CaAlSiH in P3m1 by r2SCAN+rVV10 => density ρ 2.32 g/cm3, energy relative to competing phases 5 meV/atom, atomization energy per atom 3.76 eV atom⁻¹
WSiC2 in P3m1, #156 by r²SCAN => a 3.102 Å, cell parameter along the c axis 5.585 Å, density ρ 8.420 g/cm3, mean nearest-neighbour distance 1.933 Å
Tc4Ru in P-3m1, #164 by r2SCAN+rVV10 => density ρ 11.69 g/cm3, energy relative to competing phases 88 meV/atom, atomization energy per atom 6.59 eV atom⁻¹, DOS(EF) 1.05 per eV per atom
SiC in P6_3/mmc, #194 by r2SCAN+rVV10 => volume per atom 14.8 A^3/atom; vs expt.: SiC (24-layer polytype, R3m): volume = 10.37 Å³/atom (diffraction)